First-principles data

Q: What does r2SCAN+rVV10 give for monoclinic Ba3OS2 (C2/c)?
A: The field gradient Vzz (O) is -1.22 ×10²¹ V/m², the field gradient's asymmetry (O) is 0.76, the quadrupole coupling size (O) is 0.752 MHz and the highest NQR line (O) is 0.207 MHz.

Task: estimate the PBEsol result for orthorhombic Fe2Co5 (Immm).
Answer: formation energy 0.04 eV per atom

Q: What does HSE06 give for a F-site vacancy (V_F) in rhombohedral KAsF6 (R-3m)?
A: The transition level above valence band (+1/0) is 4.29 eV, the transition level below conduction band (+1/0) is 3.67 eV, the transition level above valence band (0/-1) is 5.54 eV and the transition level below conduction band (0/-1) is 2.42 eV.

Task: estimate the MACE-MPA-0 (machine-learned potential) result for Ti2FeIr2NiAl2 (P-4m2) (remark: without LO-TO splitting).
Answer: highest zone-center phonon 324 cm⁻¹

Q: What does r2SCAN0 give for Bi2TiO5 (Cmc21)?
A: The calculated band gap is 4.97 eV.

Task: estimate the r2SCAN result for rhombohedral KRuO3 (R-3).
Answer: density 4.29 g/cm³, energy above competing phases 31 meV/atom and cohesive energy 4.53 eV/atom

Q: What does r2SCAN+U+rVV10 give for monoclinic KNaMn2Cl6 (C2/c)?
A: The nearest neighbours (Mn–Cl) is 2.32 Å, the nearest neighbours (Na–Cl) is 2.70 Å and the nearest neighbours (K–Cl) is 3.00 Å.

Q: What does r2SCAN give for hexagonal Rb2TiSi3O9 (P6_3/m) (at 300 K)?
A: The frequency below which heat is carried in 100 nm grains (50%) is 107 cm-1 and the frequency below which heat is carried in 100 nm grains (90%) is 417 cm-1.

Task: estimate the r2SCAN result for monoclinic BiGaTi2S6 (P2_1/m).
Answer: plasma frequency 0.59 eV, rms Fermi velocity 1.43 ×10⁵ m/s, resistivity times mean free path 220 ×10⁻¹⁶ Ω m², lowest plasma frequency 0.31 eV, highest plasma frequency 0.83 eV and resistivity times mean free path along best axis 132 ×10⁻¹⁶ Ω m²

Task: estimate the WC result for FeNi4 (Immm) (+3% biaxial strain in the (100) plane).
Answer: density of states within about 0.2 eV of the Fermi level 1.218 states/eV per atom, spin polarisation near the Fermi level -73.32 % and largest spin moment on one atom 2.756 μB

Q: What does r2SCAN give for monteponite (CdO)?
A: The volume is 13.0 Å³ per atom.
Experimentally, it has a volume of 12.94 Å³/atom (diffraction).

Q: What does r2SCAN give for Ta6W5Ir (Immm)?
A: The absorption of a small sphere in water (400 to 700 nm) is 12 μm²/μm³ and the absorption of a small sphere in water (700 to 1350 nm) is 4.3 μm²/μm³.

Task: estimate the r2SCAN result for orthorhombic SrLaAl3O7 (Cmm2).
Answer: electronic permittivity 3.10, ionic permittivity 7.13, refractive index 1.76, birefringence 0.037, reflectance below the gap 0.076 and electronic polarisability 16.0 Å³ per formula unit

Q: What does r2SCAN+rVV10 with HSE06 band edges give for a S-site vacancy (V_S) in rhombohedral KBiS2 (R-3m) (remark: further charges may be stable)?
A: The transition level above valence band (+2/0) is 1.41 eV and the transition level below conduction band (+2/0) is 0.73 eV.

Q: What does SG4 give for La2Cd6SiGe (Amm2)?
A: The density of states within about 0.2 eV of the Fermi level is 0.288 states/eV per atom.

Q: What does r2SCAN+rVV10 give for rhombohedral Ba3La2Ge2Te4 (R3m)?
A: The magnetic moment is 0.00 μB per atom.

Task: estimate the r2SCAN+rVV10 result for rhombohedral Ge3As2Se6 (R-3m).
Answer: electron density of states mass 1.2 m_e, effective density of conduction states at 300 K 3.1e+19 per cm³, distance to the next conduction band 0.11 eV, hole mass 0.30 m_e, hole density of states mass 1.3 m_e and effective density of valence states at 300 K 3.7e+19 per cm³

Task: estimate the r2SCAN+rVV10 result for non-crystalline Ga–Si–Sb–Te (27 at.% Ga, 19 at.% Si, 8 at.% Sb and 46 at.% Te) (remark: a learned potential made the glass).
Answer: density 5.013 g/cm³, Young's modulus 35.469 GPa, mean coordination 3.260, mean bond length 2.614 Å and formation energy -0.111 eV/atom

Task: estimate the r2SCAN result for rhombohedral Ba4GeSi (R-3m).
Answer: mean Bader charge (Ba) 1.13 e, mean Bader charge (Ge) -2.25 e and mean Bader charge (Si) -2.27 e

Q: What does HSE06 give for orthorhombic SrCuCrSe3 (Cmcm)?
A: The calculated least direct gap is 0.66 eV.

Q: What does MACE-MPA-0 (machine-learned potential) give for CaCu3Si4O12 (Im-3)?
A: The volume is 8.7 Å³ per atom.

Task: estimate the MACE-MPA-0 (machine-learned potential) result for the (100) surface of Nb4VGa3 (I4/mcm) (10.1 Å film).
Answer: surface energy 2.15 J/m²

Task: estimate the r2SCAN result for orthorhombic TaCoRuRh (Pmmm).
Answer: bulk modulus 251 GPa

Task: estimate the r2SCAN result for orthorhombic CuNi2S3 (Fdd2).
Answer: magnetisation 0.015 T and spin polarisation at Fermi level -20 %

Task: estimate the G0W0 from r2SCAN result for monoclinic PtSe4 (P2_1/c).
Answer: lifetime of electrons at 2 eV by G0W0 5.2 fs, inelastic mean free path of electrons at 2 eV by G0W0 1.7 nm, inelastic mean free path of electrons at 5 eV by G0W0 1.0 nm, lifetime of holes at 2 eV by G0W0 3.7 fs and inelastic mean free path of holes at 2 eV by G0W0 1.1 nm

Q: What does r2SCAN give for FeNi2Rh5 (I4/mmm)?
A: The volume is 12.9 Å³ per atom.

Task: estimate the r2SCAN with spin–orbit coupling result for trigonal YAgSe2 (P3m1).
Answer: valence split off energy 0.26 eV, valence spin splitting 0.00 meV, valence spin splitting coefficient α 0.11 eV Å, conduction spin splitting 0.00 meV and conduction spin splitting coefficient α 0.06 eV Å

Task: estimate the r2SCAN+rVV10 result for C16H12Mn3N2O16 (P-1).
Answer: largest spin moment within a sphere 4.25 μB

Task: estimate the HSE06 result for δ-MoN (P6_3mc).
Answer: calculated band gap 0.00 eV
When MoN (P63mc) is measured, the band gap is 0 eV (a metal, no gap).

Q: What does r2SCAN+rVV10 give for monoclinic Ba4InI2Br (P2/m)?
A: The electrons per atom (filled shells, I 5p) is 5.7, the band centre from the Fermi level (filled shells, I 5p) is -5.27 eV, the electrons per atom (filled shells, Br 4p) is 5.8 and the band centre from the Fermi level (filled shells, Br 4p) is -5.97 eV.

Task: estimate the r2SCAN with HSE06 band edges result for O-site N (N_O) in tetragonal Zr3SiO8 (I-42m) (site 8i at 0.2 0.2 0.42).
Answer: zero phonon line (electron capture at charge 0) 3.76 eV, relaxation energy (electron capture at charge 0) 1.35 eV, mean phonon energy (electron capture at charge 0) 59 meV, lower bound on the Huang Rhys factor (electron capture at charge 0) 22.7 and emission peak if radiative (electron capture at charge 0) 2.42 eV

Q: What does r2SCAN+rVV10 with HSE06 band edges give for Te-site Br (Br_Te) in hexagonal GaTe (P6_3/mmc)?
A: The transition level above valence band (+1/-1) is 0.64 eV and the transition level below conduction band (+1/-1) is 0.25 eV.